## rock-salt RbF (Fm3̄m)
HSE06@PBE results
calculated VBM–CBM gap: 7.8 eV
experimental value: band gap 10.3 eV

## Al1 Ga2 N3 (P3m1)
GW (G0W0 from PBE) results
calculated VBM–CBM gap: 3.6 eV
experimental value: Al1 Ga2 N3 (alloy, P63mc): band gap 4.09 eV (film, photoluminescence peak)

## Hf1 Pt1 Si1 (F4̄3m), +1.2% (001) biaxial strain
GW (G0W0 from PBE) results
calculated VBM–CBM gap: 1.5 eV

## Si2SeCl2 (Cmcm)
HSE results
calculated VBM–CBM gap: 1.3 eV

## (112̄0) As2 Ga1 In1 surface (P3m1), 4.1 Å thick film
HSE results
calculated VBM–CBM gap: 2.4 eV
experimental value: Ga0.5In0.5As (alloy): band gap 0.8 eV (polycrystal, 100 K, direct, n = 5e16 to 2.5e18 cm-3, photoconductivity)

## Pb4 S4 Se1 Sn2 Te1 (Amm2), +1% (001) biaxial strain
LAK results
calculated VBM–CBM gap: 1.2 eV

## Br3 I3 La2 (P6̄)
HSE results
calculated VBM–CBM gap: 3.7 eV

## Ag2 Pd1 Sn1 (P3m1)
GGA-PBEsol results
calculated VBM–CBM gap: 0.0 eV

## Ga1 Li1 S2 Zn1 (R3m)
r²SCAN results
calculated VBM–CBM gap: 2.0 eV

## Be1 Li1 N1 (P2₁/c)
HSE results
calculated VBM–CBM gap: 3.9 eV

## Ga2 Na2 Se3 Te1 (P3m1)
LDA results
calculated VBM–CBM gap: 0.0 eV

## Co1 Cu1 Mo1 Rh1 (I4̄m2)
GGA-PBEsol results
calculated VBM–CBM gap: 0.0 eV